First-principles data

formula & space group & case & theory & remark & result & measured \\
\hline
trigonal ordered Ge0.5Si0.5O2 & P3_121 & start: r²SCAN & G0W0 from r2SCAN & - & least direct gap by G0W0 from r2SCAN 8.31 eV; excess of the least direct gap over the band gap by G0W0 from r2SCAN 0.10 eV & - \\
tetragonal In2MnNi9 & P4/mmm & - & r²SCAN & - & states at the Fermi level 0.64 per eV per atom & - \\
hexagonal Al3CuGa2Y3(10-10) surface & P-62m & 12.0 Å thick film & PBEsol & - & work function 3.34 eV & - \\
cubic MgO & Fm-3m & under uniaxial strain of -1% in the [001] direction & r²SCAN & - & volume 9.2 Å³/atom & unstrained MgO (Fm-3m): volume 9.35 Å³/atom (300 K, diffraction) \\
monoclinic AlCsK2O3 & C2/m & - & r2SCAN shifted to the HSE06 gap & - & onset of direct absorption at 1 per μm 5.24 eV; calculated onset above band gap 0.73 eV; onset of direct absorption at 10 per μm 5.69 eV; direct absorption at 589 nm 0.00 per μm; efficiency of an ideal solar cell 0.5 μm thick by direct absorption 0.0 % & - \\
monoclinic Be2CdF8Rb & C2/m & - & r²SCAN & - & energy above hull 44 meV/atom; cohesive energy 4.24 eV/atom; density 3.93 g/cm³ & - \\
orthorhombic AuCsTe & Pmma & - & r2SCAN+rVV10 & - & gap slope with pressure -48.3 meV/GPa; calculated gap slope with log volume 0.81 eV; calculated least direct gap slope with log volume 0.81 eV; hydrostatic bulk modulus 16.7 GPa & - \\
tetragonal Ga2SSi & I-42d & - & r²SCAN & - & strongest infrared line 271 cm-1; strongest infrared line's intensity 411 km/mol; total infrared intensity 1323 km/mol; highest polar longitudinal frequency 418 cm-1 & - \\
trigonal CuF & P3_121 & - & r²SCAN & - & formation energy -1.14 eV/atom & - \\
orthorhombic CuLaSe3Sr & Pnma & - & r2SCAN+rVV10 & - & energy above hull 12 meV/atom; cohesive energy 4.90 eV/atom; density 5.86 g/cm³ & - \\
monoclinic As4Ni2Pd2TiZr2 & Pm & electrons in the conduction band & r2SCAN + SOC & The undoped crystal's own electrons and holes change the coefficient by 10 μV/K or more up to 10²¹ per cm³ at 300 K, up to 10²¹ at 600 K and up to 10²¹ at 900 K, and the second set's often at heavier doping and lower temperature too. Those values hang on the overlap, and on giving electrons and holes the same relaxation time. r2SCAN can close a real gap. HSE06 gives these bands no gap & Seebeck coefficient at 900 K (doping 1e+18 per cm³) -7 μV/K; Seebeck coefficient at 900 K (doping 1e+19 per cm³) -7 μV/K; Seebeck coefficient at 900 K (doping 1e+20 per cm³) -11 μV/K; Seebeck coefficient at 900 K (doping 1e+21 per cm³) -44 μV/K & - \\
monoclinic Cl6Cs2LiMn & C2/m & - & r2SCAN+U+rVV10 & - & net magnetic moment 0.40 μB/atom & - \\
hexagonal CaO3Rh & P6_322 & - & r²SCAN & - & mean field temperature 711 K; Curie Weiss temperature 704 K & - \\
orthorhombic NTi3Zn & Cmcm & - & r²SCAN & - & formation energy -1.00 eV/atom & - \\
ZrMoWO8 & Cm & at 6 GPa & G0W0+BSE & - & binding energy of the lowest direct exciton 0.950 eV; energy of the lowest bright exciton 4.047 eV; refractive index at 589 nm with excitons 2.331 & - \\
VRh2 & Pnma & - & r²SCAN & - & bulk modulus 254 GPa & - \\
tetragonal Ag2CaPd4 & I4/mmm & - & r²SCAN & - & absorption of a small sphere in water (400 to 700 nm) 20 μm²/μm³; absorption of a small sphere in water (700 to 1350 nm) 7.5 μm²/μm³ & - \\
cubic Al2U & Fd-3m & under uniaxial strain of +1% in the [001] direction & PBEsol & - & density of states within about 0.2 eV of the Fermi level 1.790 states/eV per atom; spin polarisation near the Fermi level 35.04 %; largest spin moment on one atom 1.946 μB; energy relative to the unstrained cell 1.159 meV/atom; uniaxial stress, positive in tension 1.957 GPa & - \\
Sc6Ni5Ru & Cmmm & - & r²SCAN & - & plasma frequency 4.94 eV; rms Fermi velocity 4.85 ×10⁵ m/s; resistivity times mean free path 10.3 ×10⁻¹⁶ Ω m²; lowest plasma frequency 4.44 eV; highest plasma frequency 5.28 eV; resistivity times mean free path along best axis 9.10 ×10⁻¹⁶ Ω m² & - \\
orthorhombic CoHf3 & Imm2 & - & r²SCAN & - & mean Bader charge (Hf) 0.60 e; mean Bader charge (Co) -1.81 e & - \\
monoclinic Ca3GeO8Sr3 & C2/m & under biaxial strain of +1.5% in the (001) plane & PBEsol & - & lowest optical phonon at the zone centre (negative if imaginary) 68.73 cm⁻¹; mean electronic relative permittivity 3.706; long-wavelength refractive index (mean over directions) 1.925 & - \\
SrCuSn2Se4 & Cmcm & - & r2SCAN+rVV10 & - & calculated band gap with spin-orbit coupling 0.00 eV & - \\
monoclinic C15H8BrCl2FO & Pc & - & r2SCAN+rVV10 & - & nearest neighbours (C–H) 1.08 Å; nearest neighbours (C–O) 1.22 Å; nearest neighbours (C–F) 1.34 Å; nearest neighbours (C–C) 1.35 Å; nearest neighbours (C–Cl) 1.72 Å; nearest neighbours (C–Br) 1.89 Å & - \\
monoclinic Se4SnV & C2/m & nanosheet, 1 ML & r²SCAN & - & net magnetic moment 0.19 μB/atom & - \\